Computed values

As measured, unstrained RuO2 (P42/mnm) has a volume of 10.46 Å³/atom (diffraction).
Q: What does GFN1-xTB (tight binding) give for rutile-type ruthenium dioxide (+0.5% uniaxial strain parallel to [110])?
A: The atomic volume is 10.6 Å³/atom.

Task: estimate the rev-vdW-DF2 result for Hg$_{3}$SnF$_{6}$ (P$\bar{1}$, no. 2).
Answer: density ρ 6.97 g cm⁻³ and energy relative to competing phases 0 meV/atom

Q: What does r²SCAN+rVV10 give for ZrTi$_{3}$C$_{2}$F$_{4}$ (Pm, no. 6)?
A: The width of the hyperbolic energy window is 1.69 eV, the chroma C* is 15, the lightness in CIE L*a*b* colour space is 68, the a* (CIE 1976 L*a*b*) is 4, the color coordinate b* is 14 and the smallest principal value of ħω_p is 0.27 eV.

Q: What does PBEsol give for ZrVSi$_{2}$ (P4/mmm, no. 123) (remark: doubtful)?
A: The ab-plane electron-phonon resistivity at 300 K is 110.9 μΩ·cm, the phonon resistivity ρ$_{ph}$ parallel to c at T = 300 K is 82.53 μΩ·cm, the electron-phonon coupling constant λ is 1.175 and the mean free path of electrons at 300 K is 1.814 nm.

Task: estimate the rev-vdW-DF2 result for a sheet of InGaTe2 (two layers, parallel, Te over a hollow).
Answer: interlayer binding energy E$_{b}$ of the two sheets 0.242 J m-2

Q: What does PBEsol give for hexagonal close-packed lithium (remark: doubtful)?
A: The lowest optical phonon frequency at Γ (imaginary shown as negative) is 107.6 cm-1.

Q: What does PET-OMat-S (machine-learned potential) give for LiBPbO$_{4}$ (I$\bar{4}$, no. 82)?
A: The lowest optical phonon frequency at Γ (imaginary shown as negative) is 158.1 cm-1, the κ$_{l}$,avg (300 K) is 6.687 W/m-K, the in-plane (⊥ c) lattice thermal conductivity at 300 K is 6.893 W/m-K, the lattice thermal conductivity parallel to c (300 K) is 6.275 W/m-K and the directionally averaged lattice thermal conductivity at 300 K without isotope scattering is 6.740 W/m-K.

Q: What does PBEsol give for Sm$_{3}$SnC (Pm$\bar{3}$m, no. 221)?
A: The ΔE(f → empty bands) in the Hubbard-I limit is 5.3 eV.

Q: What does PBEsol give for GaAl$_{2}$Sb$_{3}$ (I$\bar{4}$m2, no. 119)?
A: The lowest optical phonon frequency at Γ (imaginary shown as negative) is 53.39 cm-1, the κ$_{l}$,avg (300 K) is 29.96 W/m-K, the in-plane (⊥ c) lattice thermal conductivity at 300 K is 32.20 W/m-K and the directionally averaged lattice thermal conductivity at 300 K without isotope scattering is 30.54 W/m-K.

Task: estimate the r²SCAN+U result for RbCuCoF$_{7}$ (Imma, no. 74).
Answer: formation energy from the elements -2.17 eV atom⁻¹

Task: estimate the PBE result for Ta$_{4}$BTe (Cmcm, no. 63).
Answer: density ρ 13.29 g cm⁻³, energy relative to competing phases 36 meV/atom, E$_{coh}$ per atom 7.22 eV atom⁻¹ and density of states at the Fermi level 0.43 per eV per atom

In experiments on Li3N (P6/mmm), the formation enthalpy is -165 kJ/mol (298 K).
Q: What does r2SCAN give for γ-lithium nitride?
A: The formation energy from the elements is -0.30 eV atom⁻¹.

Q: What does PBE give for PtNiGe2 (P21/m)?
A: The density of states within about 0.2 eV of the Fermi energy is 0.367 states/eV per atom.

Q: What does LDA give for K$_{4}$ZnAs$_{2}$ (R$\bar{3}$m, no. 166) ((0001) biaxial strain, ε = +1%)?
A: The lowest optical phonon frequency at Γ (imaginary shown as negative) is 35.47 cm-1.

Q: What does r²SCAN+rVV10, for one domain at 0 K give for PbGa$_{2}$SiS$_{6}$ (P1, no. 1)?
A: The abs(d$_{33}$) is 12.7 pC/N.

Task: estimate the r²SCAN+rVV10 result for AgAlTe2 (I-42d).
Answer: shear modulus 17 GPa and Young's modulus 46 GPa